Calculated properties

W3RuS4 (P-1, no. 2) | MACE-MPA-0 (machine-learned potential) | bulk modulus B0 143 GPa
MoBe2 (Fd-3m), elements: metals | DFT (r2SCAN) | lowest energy change on exchanging the positions of two dissimilar atoms 4.61 eV
Ir3Zr/amorphous HfO2 gate stack | r²SCAN with HSE06 band edges (remark: a learned potential made the glass; doubtful) | Schottky barrier height for holes 3.492 eV
S (R-3m, no. 166) | HSE06+D3(BJ) | average volume per atom 19.9 Å³ per atom; vs lab value: S (Fddd): volume = 26.15 Å³/atom (293 K, diffraction)
SrAg2GeS4 (I222, no. 23), mobile electrons | HSE06 with spin–orbit coupling | maximum power factor per unit relaxation time (PF/τ) at room temperature 2.8 ×10¹⁰ W/(m K² s) | maximum power factor per unit relaxation time (PF/τ) at 600 K 13 ×10¹⁰ W/(m K² s) | maximum power factor per unit relaxation time (PF/τ) at 900 K 29 ×10¹⁰ W/(m K² s)
Gd (R-3m) | DFT (r2SCAN) | net magnetic moment μ 0.00 Bohr magnetons per atom; vs lab value: Gd (hexagonal, P63/mmc): saturation moment per atom = 7.35 μB
CmHO (F-43m, no. 216) | DFT (r2SCAN) | mean net Bader charge per curium atom 2.00 e | average partial charge on oxygen by Bader partitioning -1.35 e | average partial charge on hydrogen by Bader partitioning -0.65 e
BaAgP (P63/mmc), electrons | HSE06 with spin–orbit coupling | Seebeck coefficient (1e+18 cm⁻³ doping, 600 K) -617 uV/K | Seebeck coefficient (1e+19 cm⁻³ doping, 600 K) -425 uV/K | Seebeck coefficient (1e+20 cm⁻³ doping, 600 K) -241 uV/K | Seebeck coefficient (1e+21 cm⁻³ doping, 600 K) -110 uV/K
spinel Y2MgS4 (Fd-3m), holes | HSE06 with spin–orbit coupling | maximum power factor per unit relaxation time (PF/τ) at room temperature 12 ×10¹⁰ W/(m K² s) | maximum power factor per unit relaxation time (PF/τ) at 600 K 33 ×10¹⁰ W/(m K² s) | maximum power factor per unit relaxation time (PF/τ) at 900 K 48 ×10¹⁰ W/(m K² s)
defect chalcopyrite CdAl2Te4 (I-4), interstitial H, in the growth that favours it most | r²SCAN+rVV10 with HSE06 band edges | ΔEf(q = +1) with the Fermi energy at the VBM 0.62 eV | ΔEf(q = -1) with the Fermi energy at the VBM 3.02 eV
BiGaRuO6 (P42nm) | DFT (r2SCAN) | bulk modulus B0 179 GPa
CsPd2Bi (Pmmn, no. 59) | r²SCAN+rVV10 | average volume per atom 30.0 Å³ per atom